Sr₃Pd₄Sn₂ (C2/m) was studied in r2SCAN, where its plasma frequency equals 3.75 eV, its rms Fermi velocity equals 5.10 ×10⁵ m/s, its resistivity times mean free path equals 20.6 ×10⁻¹⁶ Ω m², its lowest plasma frequency equals 1.46 eV, its highest plasma frequency equals 5.37 eV and its resistivity times mean free path along best axis equals 11.6 ×10⁻¹⁶ Ω m².

Within SevenNet-0 (machine-learned potential), the Ga₂V₂O₇(110) surface (C2/m) (9.7 Å thick film) is found to have a surface energy of 0.28 J/m2.

ScZr₂N₃ (Pnma) was studied in r2SCAN, where its shear modulus equals 175 GPa and its Young's modulus equals 425 GPa.

Cu₂ZnTeO₆ (C2/c) was studied in r2SCAN+U, where its electrons per atom (filled shells, Te 5p) equals 1.2, its band centre from the valence band top (filled shells, Te 5p) equals -5.77 eV, its electrons per atom (filled shells, O 2p) equals 5.1 and its band centre from the valence band top (filled shells, O 2p) equals -3.06 eV.

TlH₂F₃ (C2/c) was studied in HSE06, where its calculated band gap equals 5.84 eV.

In experiments on C2H5LiO2 (Pbca), the volume is 8.10 Å³/atom (295 K, diffraction). C₂H₅LiO₂ (Pbca) was studied in r2SCAN+rVV10, where its volume equals 7.8 Å³/atom.

Within r2SCAN+rVV10, the hexagonal Ru₂B₃(101̄1)/NaCl-type InTe(100) interface is found to have a work of separation of 1.82 J/m², a shortest distance across of 2.38 Å and a contact potential of 0.483 eV.

Within MACE-MPA-0 (machine-learned potential), Mg₂CoZn₃ (R3̄m) (remark: without LO-TO splitting) is found to have a highest zone-center phonon of 288 cm-1.

Within r2SCAN+rVV10, the orthorhombic ScGe₂(010)/pyrochlore-type La₂Zr₂O₇(110) interface is found to have a shortest distance across of 1.99 Å and an interface dipole of 1.06 eV.

Ca₂CeAgS₄ (P2/m) was studied in PBEsol, where its density equals 4.310 g/cm³, its mean distance to the nearest neighbour equals 2.776 Å, its lattice constant a equals 6.733 Å, its lattice constant b equals 3.999 Å, its lattice constant c equals 6.941 Å and its β of the conventional cell equals 109.8 °.

Within r2SCAN, MgCu4Sn-type GdMgNi₄ (remark: metallic, and in good metals electrons carry most of the heat) is found to have a bulk over shear modulus of 2.15, a longitudinal sound speed of 5.10 km/s, a transverse sound speed of 2.73 km/s, a mean sound speed of 3.05 km/s, a Debye temperature of 376 K and a minimum lattice thermal conductivity of 1.0 W/(m K).

BiSbSe₃ (Pnma) was studied in AMSET (on HSE06's bands), where its mobility of electrons in the photodiode equals 47.5 cm²/(V s) and its mobility of holes in the photodiode equals 7.9 cm²/(V s).